First-principles data

According to r2SCAN with HSE06 band edges, the Cu interstitial in alpha-P3N5 in No. 15 has a unpaired electrons (charge +2) of 1, a unpaired electrons (charge +1) of 0.00 and a unpaired electrons (charge -1) of 0.00. According to r²SCAN, hexagonal Ti10Ge3Sb3 in No. 189 has a states at the Fermi level of 0.70 per eV per atom. According to r²SCAN, rhombohedral LiTaTeO6 in No. 146 has a highest phonon frequency of 940 cm-1, a highest longitudinal phonon frequency at gamma of 935 cm-1, a mean phonon frequency of 401 cm-1, a Debye temperature of the mean phonon frequency of 768 K, a widest phonon gap of 112 cm-1 and a zero point energy of 74.5 meV/atom. According to r²SCAN, monoclinic BeB2O4 in No. 9 has a formation energy of -2.68 eV per atom. At the r²SCAN level, Co3Pd in P-6m2 (spins ferromagnetic) shows a calculated band gap of 0.00 eV. At the r2SCAN+rVV10 level, monoclinic B2S3 in No. 14 shows a percent change of axes for 1 percent of volume (a) of 0.58, a percent change of axes for 1 percent of volume (b) of 0.14 and a percent change of axes for 1 percent of volume (c) of 0.24. According to r²SCAN, tetragonal NiPd2Zn4 in No. 139 has a resistivity times mean free path along worst axis of 10.4 ×10⁻¹⁶ Ω m². At the HSE06 with spin–orbit coupling level, electrons in monoclinic ordered CaHf0.5Zr0.5O3 in No. 14 shows a Seebeck coefficient at 300 K (doping 1e+18 per cm³) of -482 μV/K, a Seebeck coefficient at 300 K (doping 1e+19 per cm³) of -288 μV/K, a Seebeck coefficient at 300 K (doping 1e+20 per cm³) of -130 μV/K and a Seebeck coefficient at 300 K (doping 1e+21 per cm³) of -72 μV/K. According to r²SCAN, monoclinic Ba2MoO3F4 in No. 9 (temperature: 300 K) has a cubic forces at classical thermal displacements percent of harmonic of 17, a four phonon percent of heat carrying phonons scattering of 11 and a tunnelling percent of conductivity of 29. According to r²SCAN, monoclinic Zr2IrAs in No. 11 has a states at the Fermi level per eV per atom of its element (Zr 4d) of 0.78, a states at the Fermi level per eV per atom of its element (Ir 5d) of 0.30, a states at the Fermi level per eV per atom of its element (As 4s) of 0.013 and a states at the Fermi level per eV per atom of its element (As 4p) of 0.12. According to r2SCAN+rVV10, tetragonal ScSnTe in No. 129 has a wavelength (dip in reflectance) of 630 nm and a reflectance (dip in reflectance) of 43 %. According to r2SCAN+rVV10, harmonic, cubic Ag3VSe4 in No. 215 (element: Ag) has a lowest optical phonon at Γ (negative if imaginary) by r2SCAN of 29 cm⁻¹, a highest phonon at Γ without the LO shift by r2SCAN of 306 cm⁻¹, a lowest phonon among the waves that double the cell (negative if imaginary) by r2SCAN of 12 cm⁻¹, a most imaginary phonon (negative, or 0 if there is none) by r2SCAN of 0 cm⁻¹, a top of the phonon spectrum by r2SCAN of 318 cm⁻¹ and a mean phonon frequency by r2SCAN of 146 cm⁻¹. At the r2SCAN+U level, CsPuSnI6 in P312 shows a field gradient Vzz (I) of -19.0 ×10²¹ V/m², a field gradient's asymmetry (I) of 0.60, a quadrupole coupling size (I) of 315 MHz and a highest NQR line (I) of 89.2 MHz. At the r²SCAN level, orthorhombic ordered Ba0.5Sr0.5Ga2O4 in No. 44 shows a hole mass (along a) of 3.7 m_e, a hole mass (along c) of 6.8 m_e and a hole mass (along b) of 11 m_e. At the r2SCAN with spin–orbit coupling level, electrons in monoclinic Tl2ZrS3 in No. 11 (remark: The undoped crystal's own electrons and holes change the coefficient by 10 μV/K or more up to 10¹⁸ per cm³ at 900 K, and the second set's often at heavier doping and lower temperature too. Those values hang on the gap, and on giving electrons and holes the same relaxation time. r2SCAN usually makes a gap too narrow. HSE06 gives these bands a gap of 1.31 eV) shows a highest power factor over relaxation time (300 K) of 15 ×10¹⁰ W/(m K² s), a highest power factor over relaxation time (600 K) of 32 ×10¹⁰ W/(m K² s) and a highest power factor over relaxation time (900 K) of 48 ×10¹⁰ W/(m K² s). At the r²SCAN level, monoclinic Nb2PdS5 in No. 12 shows a formation energy of -1.04 eV per atom. According to r2SCAN+rVV10, monoclinic C15H13Cl2N3O5 in No. 9 has an electron density of states mass of 25 m_e, an effective density of conduction states at 300 K of 3.1e+21 per cm³, a distance to the next conduction band of 0.00 eV, a hole mass of 19 m_e, a hole density of states mass of 9.9 m_e and an effective density of valence states at 300 K of 7.8e+20 per cm³. According to r²SCAN, BaPd(SeO3)2 in C2/c has an elastic constant (C44) of 34.5 GPa, an elastic constant (C55) of 16.3 GPa, an elastic constant (C66) of 6.9 GPa, an elastic constant (C15) of 5.9 GPa, an elastic constant (C25) of 9.1 GPa and an elastic constant (C35) of 13.1 GPa. According to HLE16, tetragonal AuAlSe2 in No. 84 (with the lattice vectors of AgAlSe2) has a calculated smallest direct gap of 4.033 eV. According to PBE+D3, huebnerite MnWO4 (remark: D3 may have made this false; without LO-TO splitting) has a highest zone-center phonon frequency of 787 cm⁻¹. Experiment gives it a highest zone-centre phonon of 885 cm⁻¹ (Raman scattering). According to r²SCAN, the (0001) surface of Zr2GeTe in R3m has a surface energy of 1.12 J/m². At the r2SCAN+rVV10 level, orthorhombic RbF·2H2O in No. 26 shows a volume of 12.3 Å³ per atom. According to DD-RSH-CAM, interstitial Sn in Ba2Sn in Pnma (remark: further charges may be stable) has a transition level above valence band (+1/0) of 0.18 eV and a transition level below conduction band (+1/0) of 0.07 eV. According to HSE06, trigonal RbAlSe2O8 in No. 164 (under 8 GPa pressure) has a calculated band gap of 5.43 eV. At the r²SCAN level, tetragonal YbPd2Ge2 in No. 139 shows an interband ε2 (3 eV) of 7.7 and an interband ε2 (5 eV) of 5.8. At the r²SCAN level, murchisite (Cr5S6) in P-31c shows a unscreened plasma energy of free electrons of 1.79 eV, a least unscreened plasma energy over polarisations of 1.69 eV, a lowest plasmon of 21.61 eV, a sunlight absorbed by an opaque piece of 65 %, a daylight through a 10 nm film of 52 % and a width of hyperbolic range of 0.00 eV. According to r²SCAN, trigonal BaAgIrF6 in No. 149 has a calculated band gap of 2.34 eV. According to r2SCAN shifted to the HSE06 gap, hexagonal LaMg2ZnP3 in No. 194 has a calculated onset above band gap of 0.93 eV, an onset of direct absorption at 10 per μm of 2.16 eV, a direct absorption at 589 nm of 5.9 per μm and an efficiency of an ideal solar cell 0.5 μm thick by direct absorption of 9.9 %. At the r2SCAN+rVV10 level, a (010)-oriented surface of monoclinic C10H18N2O7 in No. 7 (terminated by a half layer of H over HO (out of CHO), H (out of CH), CH, CH (out of CH2), C (out of CH3), H, O, C (out of CON), ON (out of CON), 3 H (out of CH3), H (out of CH2), C (out of CH), C (out of CHO), H, a half layer of H and H) shows a calculated gap at face of 4.87 eV. According to r2SCAN+D3(BJ), orthorhombic GeH3Cl in No. 36 has a volume of 15.9 Å³ per atom. At the PBEsol level, tetragonal Pt2CuZn in No. 123 shows a density of states within about 0.4 eV of the Fermi level of 0.584 states/eV per atom. According to r2SCAN+rVV10 shifted to the HSE06 gap, orthorhombic BaMg2As2 in No. 62 has a calculated onset above band gap of 0.53 eV, an onset of direct absorption at 10 per μm of 2.75 eV, a direct absorption at 589 nm of 0.51 per μm and an efficiency of an ideal solar cell 0.5 μm thick by direct absorption of 14.9 %.